DFT results

Task: estimate the HSE12s result for Ba2Mg2CuAg [Imma].
Answer: computed band gap 0.0 eV

Task: estimate the DFT-LDA result for cubic Sc3MgC(310) surface [Pm-3m].
Answer: surface energy 1.5 J/m²

Task: estimate the r2SCAN+U shifted to the HSE06 gap result for monoclinic AuU(PO4)2 [C2/m].
Answer: refractive index at long wavelengths 1.78, electronic permittivity 3.16, refractive index at 589 nm 1.87, birefringence at long wavelengths 0.086, birefringence at 589 nm 0.160 and onset of direct absorption at 1 per μm 2.62 eV

Task: estimate the r2SCAN+rVV10 with HSE06 band edges result for arsenene/HgI2 bilayer (remark: this method failed a lab check: barrier for holes).
Answer: hole barrier from the lower sheet into the upper -0.724 eV

Task: estimate the r2SCAN meta-GGA result for tetragonal Cr4GaAl [P4/mmm].
Answer: interband ε2 (3 eV) 18 and interband ε2 (5 eV) 9.7

Task: estimate the r2SCAN meta-GGA result for orthorhombic Y2Al3Ge [Pmm2].
Answer: formation energy -0.6 eV per atom

Q: What does r2SCAN meta-GGA give for tetragonal BaCaSn3 [P4_2/mmc]?
A: The nearest neighbours (Sn–Sn) is 2.82 Å, the nearest neighbours (Ca–Sn) is 3.17 Å and the nearest neighbours (Ba–Sn) is 3.75 Å.

Task: estimate the r2SCAN meta-GGA result for trigonal MgZnSe2 [P3m1] (remark: has imaginary modes).
Answer: most imaginary phonon frequency -26 cm-1, highest phonon frequency 314 cm-1 and highest longitudinal phonon frequency at gamma 314 cm-1

Q: What does r2SCAN+U and HSE06 give for triclinic Al9CrO12(BO3)2 [P1] (remark: signs depend on the cell's orientation)?
A: The piezoelectric stress coefficient (e21) is -0.02 C/m², the piezoelectric stress coefficient (e22) is -0.12 C/m², the piezoelectric stress coefficient (e23) is 0.11 C/m², the piezoelectric stress coefficient (e24) is -0.01 C/m², the piezoelectric stress coefficient (e25) is -0.01 C/m² and the piezoelectric stress coefficient (e26) is 0.00 C/m².

Q: What does r2SCAN with HSE06 band edges give for interstitial O in Mg3ZnO4 [Cmmm] (in the growth that favours it most)?
A: The formation energy with Fermi level at valence band top (charge 0) is 3.56 eV, the formation energy with Fermi level at valence band top (charge -1) is 8.09 eV and the formation energy with Fermi level at valence band top (charge -2) is 12.33 eV.

Q: What does r2SCAN+rVV10 give for hexagonal Cr2AlC(0001) with a cubic ScS(100) overlayer?
A: The work of separation is 2.59 J/m², the shortest distance across is 2.31 Å and the contact potential is -1.91 eV.

Task: estimate the r2SCAN+rVV10 with HSE06 band edges result for a trigonal SiO2(10-10)/orthorhombic CaTiO3(100) junction.
Answer: valence offset (film less substrate) -1.11 eV and conduction offset (film less substrate) 2.83 eV

Q: What does r2SCAN meta-GGA give for tetragonal Co4Ni15Ga [P4/mmm]?
A: The density is 9.18 g/cm³.

Task: estimate the r2SCAN meta-GGA result for BaSr2PtO6 [P21/c] (remark: has imaginary modes).
Answer: most imaginary phonon frequency -81 cm-1

Task: estimate the r2SCAN+rVV10 with HSE06 band edges result for a tetragonal AgAlS2(101)/hexagonal MoS2(0001) junction.
Answer: valence offset (film less substrate) -0.51 eV and conduction offset (film less substrate) 1.24 eV

Task: estimate the r2SCAN meta-GGA result for hexagonal Ta4GeSiC2 [P-6m2].
Answer: field gradient Vzz (Ge) -11.1 ×10²¹ V/m², field gradient's asymmetry (Ge) 0.00, quadrupole coupling size (Ge) 52.7 MHz, highest NQR line (Ge) 8.78 MHz, field gradient Vzz (Si) -4.25 ×10²¹ V/m² and field gradient's asymmetry (Si) 0.00

Q: What does MACE-MPA-0 (machine-learned potential) give for monoclinic yttrium niobate (YNbO4) [C2/m]?
A: The volume is 16 Å³ per atom.
Experimentally, YNbO4 (C2/c) has a volume of 12.36 Å³/atom (diffraction).

Q: What does r2SCAN+rVV10 give for triclinic CeAgBr6 [P-1]?
A: The mean Bader charge (Ag) is 0.62 e, the mean Bader charge (Ce) is 2.02 e and the mean Bader charge (Br) is -0.44 e.

Q: What does r2SCAN meta-GGA give for Sc6BiAs3P2 [C2/m]?
A: The band centre from the Fermi level (filled shells, As 4s) is -10.75 eV, the electrons per atom (filled shells, As 4p) is 4.1, the band centre from the Fermi level (filled shells, As 4p) is -2.68 eV, the electrons per atom (filled shells, P 3p) is 4.1 and the band centre from the Fermi level (filled shells, P 3p) is -2.77 eV.

Q: What does r2SCAN meta-GGA give for cubic Tl2SiF6 [Fm-3m]?
A: The lowest optical phonon at the zone centre (negative if imaginary) is 48.00 cm⁻¹.

Q: What does r2SCAN+U give for monoclinic Ba2MnSi2O7 [C2/c]?
A: The quadrupole coupling size (Mn) is 35.2 MHz, the highest NQR line (Mn) is 10.3 MHz, the field gradient Vzz (Si) is 3.37 ×10²¹ V/m² and the field gradient's asymmetry (Si) is 0.64.

Q: What does r2SCAN meta-GGA give for the (100) surface of In3(PO4)2 [I-43d] (ending in half a plane of O over P, 2 O, 3 In, 2 O, P, 4 O and P)?
A: The computed gap at face is 0.00 eV.

Q: What does r2SCAN+rVV10 give for amorphous Te0.47S0.34Ge0.19 (remark: a learned potential made the glass; this method failed its lab check; its conductivities tend to be low)?
A: The Allen-Feldman thermal conductivity (600 K) is 0.129 W/(m K).

Q: What does r2SCAN meta-GGA give for Rb3K(CO3)2 [P-3m1]?
A: The hole mass (in the ab plane) is 3.6 m_e.